HfSiSe (space group P4/nmm) by hybrid DFT (HSE06) => theoretical electronic band gap Eg with SOC included 0.00 eV
Sr4Zn2AlSi5 (space group P-6m2) by DFT (r2SCAN) => orbital-resolved DOS at EF for Sr 4d (eV⁻¹ per Sr atom) 0.40, orbital-resolved DOS at EF for Zn 3d (eV⁻¹ per Zn atom) 0.013, orbital-resolved DOS at EF for Al 3p (eV⁻¹ per Al atom) 0.27, orbital-resolved DOS at EF for Si 3p (eV⁻¹ per Si atom) 0.30
YNi4Ga6 (space group P-6m2) by r2SCAN+DMFT at 600 K with a fixed double counting => percentage of magnetic-ion-derived states at the poorer edge of the DMFT gap Eg, reported as 0 if Eg is zero or set by a wide band 0.00 %
HfZrSi4 (space group Amm2) by DFT (r2SCAN) => (ρλ)_max (worst transport axis) 40.9 ×10⁻¹⁶ Ω m²
ScCuGa (space group Pnma) by DFT (r2SCAN) => Bader partial charge averaged over Sc sites 1.57 e, Bader partial charge averaged over Cu sites -0.86 e, Bader partial charge averaged over Ga sites -0.71 e
LaZr3F15 (space group R3m), holes by HSE06 + SOC (remark: The holes are so heavy that they may hop rather than move in bands, which the calculation assumes) => Seebeck coefficient S at T = 300 K and doping concentration 1e+18 cm⁻³ 757 μV K⁻¹, Seebeck coefficient S at T = 300 K and doping concentration 1e+19 cm⁻³ 559 μV K⁻¹, Seebeck coefficient S at T = 300 K and doping concentration 1e+20 cm⁻³ 360 μV K⁻¹, Seebeck coefficient S at T = 300 K and doping concentration 1e+21 cm⁻³ 158 μV K⁻¹
Se2S (space group C2) by r2SCAN+rVV10 => density ρ 4.02 g cm⁻³, formation energy with respect to competing phases 34 meV/atom, atomisation energy per atom 2.78 eV atom⁻¹
CaTaAs2 (space group R-3m) by DFT (r2SCAN) => average interband ε₂ between 800 and 2500 nm 17
MgCd3S3Se (space group P3m1), at 1 GPa by PET-MAD-S 1.6 (machine-learned potential) => lowest zone-centre optic mode frequency (negative when imaginary) 30.94 1/cm
RbTbSe2 (space group R-3m), on the r2SCAN+rVV10 structure by r2SCAN+U, with Tb³⁺ and U = 5 eV => theoretical Eg 2.1 eV
ZrNiRhZn (space group I-4m2) by DFT (r2SCAN) => Ni–Zn nearest-neighbor distance 2.69 Å, Zr–Ni nearest-neighbor distance 2.69 Å, Zr–Rh nearest-neighbor distance 2.69 Å
BaZnSn2F8 (space group P-1) by r2SCAN+rVV10 and r2SCAN => Frohlich coupling strength for holes 10.4, average LO phonon energy 35 meV
Cd4ZnTe5 (space group R3m), cadmium self-interstitial by r2SCAN+rVV10 with HSE06 band edges => charge-state transition level (2+/+) referenced to the VBM 1.10 eV, charge-state transition level (2+/+) under the CBM 0.47 eV, charge-state transition level (+/0) referenced to the VBM 1.17 eV, charge-state transition level (+/0) under the CBM 0.40 eV
β-MgCl2 (space group P-3m1) by a hybrid's calculation of manganese's light (HSE06 ΔSCF on r2SCAN+U's structure, scaled to measurement) => Mn²⁺ emission energy 1.913 eV
CsGaAsH (space group P3m1) by r2SCAN+rVV10 => Vzz at the H nucleus 0.90 ×10²¹ V/m², quadrupole asymmetry parameter for hydrogen 0.00, absolute value of eQV_zz/h at the hydrogen nucleus 0.062 MHz, highest NQR transition frequency for H 0.047 MHz
NaLiWF6 (space group C2/c) by r2SCAN+U => unsigned on-site spin magnetic moment (W, w/ SOC) 0.91 Bohr magnetons, total spin moment M_spin with spin–orbit coupling (SOC) 1.95 μB per formula unit